Calculations on Yb3Zn11 [Immm] with r²SCAN yield a hyperbolic bandwidth of 0.00 eV and an average interband ε₂ between 800 and 2500 nm of 57. Calculations on KP4N7 [Pnma] with r²SCAN yield a volume per atom of 11.8 Å³ per atom. With r²SCAN, we obtain for HgZnS2 [Pna21] a Bader volume averaged over Hg sites of 24.4 Å3, a Bader volume averaged over Zn sites of 13.3 Å3 and a Bader volume averaged over S sites of 26.2 Å3. Calculations on holes in α-molybdenum(IV) telluride with HSE06 + spin-orbit coupling yield a S at carrier concentration 1e+18 cm⁻³ and T = 900 K of 556 μV/K, a S at carrier concentration 1e+19 cm⁻³ and T = 900 K of 520 μV/K, a S at carrier concentration 1e+20 cm⁻³ and T = 900 K of 325 μV/K and a S at carrier concentration 1e+21 cm⁻³ and T = 900 K of 147 μV/K. Calculations on RbCeF5 [C2/c] with r²SCAN yield a conduction-band effective mass of 42.00 m₀. With r²SCAN, we obtain for Ca2RhCu [Amm2] a lightness in the CIE L*a*b* color space of 78, a CIELAB a* of 0.00, a CIELAB b* of 5 and a CIE 1976 a,b chroma of 5. Calculations on Ca2IrCuN [P4/mmm] with r²SCAN yield a hyperbolic bandwidth of 0.00 eV and an average interband ε₂ between 800 and 2500 nm of 16. With HSE06, we obtain for interstitial hydrogen (H_i) in Bi3O2S3 [I4/mmm] a (0/+1) donor level above the valence band of 0.84 eV and a (0/+1) donor level below the conduction band of 0.00 eV. Calculations on BaMgF4 (barium magnesium tetrafluoride) [Cmc21] with HSE06 yield a theoretical VBM–CBM gap of 9.47 eV. Experimentally, BaMgF4 (Cmc21) has an optical gap of 9.5 eV (absorption onset from transmission and excitation spectra). Calculations on quaternary Heusler MnFeNiGa [F-43m] with r²SCAN yield a Drude plasma frequency of 3.74 eV, a √⟨v_F²⟩ of 3.70 ×10⁵ m/s, a ρ_0 × λ of 15.3 ×10⁻¹⁶ Ω m² and a transport spin polarisation of 55 %. With r²SCAN, we obtain for SrRu2Sb2 [I4/mmm] (remark: metallic, and in good metals electrons carry most of the heat) a K/G of 1.83, a longitudinal sound velocity v_L of 4.38 km/s, a transverse speed of sound of 2.46 km/s, an average elastic wave velocity v_m of 2.74 km/s, a θ_D of 288 K and a glass limit of κ_lat of 0.65 W/(m·K). Calculations on Y3Ir5B2 [P4/mbm] with r²SCAN yield an absorption cross section per unit volume of a small sphere in water from 400 to 700 nm of 16 μm²/μm³ and an absorption cross section per unit volume of a small sphere in water from 700 to 1350 nm of 3.9 μm²/μm³. Calculations on Sr4SbAsO [I4mm] (at 600 kelvin) with r2SCAN+rVV10 yield a lattice thermal conductivity (κ_l) along [100] of 1.1 W/(m·K), a κ_L,b of 1.1 W/(m·K) and a κ_lat (c axis) of 0.84 W/(m·K). With r²SCAN, we obtain for SrAg [Pnma] a shear modulus G of 14 GPa and a modulus of elasticity in tension of 37 GPa. With r²SCAN, we obtain for Sr2OPo [P4/nmm] (+1.5% shear deformation between [001] and [110]) (remark: without LO-TO splitting) a highest optical phonon frequency at Γ of 383 1/cm. With r²SCAN, we obtain for Ba2Mg [P4/mmm] a Ba 5p orbital occupancy per atom of 6.0 and a Ba 5p-band center vs. E_F (occupied states) of -14.54 eV. With r²SCAN, we obtain for AgZn2Al [R-3m] a heat of formation of 0.00 eV atom⁻¹. Calculations on Li on Sr's site in SrTiO3 [Imma] with DD-RSH-CAM (remark: By its imaginary polar vibration the perfect crystal would distort at 0 K, and these numbers are for the undistorted form) yield a (−1/+1) transition level above the valence band of 1.14 eV and a (−1/+1) transition level below the conduction band of 3.17 eV. Calculations on Ba2Au3Zn4Al [P-4m2] with r²SCAN yield a Fermi-level density of states g(E_F) in the presence of SOC of 0.47 per eV per atom. Calculations on MnFe3V2(PO4)6 [P1] with r2SCAN+U yield a Bader volume averaged over Mn sites of 7.8 Å3, a Bader volume averaged over Fe sites of 7.6 Å3, a Bader volume averaged over V sites of 9.0 Å3, a Bader volume averaged over P sites of 2.8 Å3 and a Bader volume averaged over O sites of 14.9 Å3. Calculations on Pt3ZnAl2 [P4/mmm] with r²SCAN yield a real permittivity ε′ at 633 nm of -2.5 and an absorptive part ε_2 of the complex permittivity for 633 nm light of 8.7. Calculations on a random alloy of Sn0.37Hf0.63Se2 [P-3m1] with r2SCAN+rVV10 yield a heat of formation of -1.10 eV atom⁻¹. Calculations on electrons in AgBiSCl2 [Cmcm] with HSE06 + spin-orbit coupling yield a maximum S²σ/τ at 300 K of 6.5 ×10¹⁰ W/(m K² s), a maximum S²σ/τ at 600 K of 14 ×10¹⁰ W/(m K² s) and a maximum S²σ/τ at 900 K of 21 ×10¹⁰ W/(m K² s). Calculations on Te0.4Se0.34Ge0.26 glass with r²SCAN (remark: a learned potential made the glass) yield a dielectric constant κ (static) of 13.876.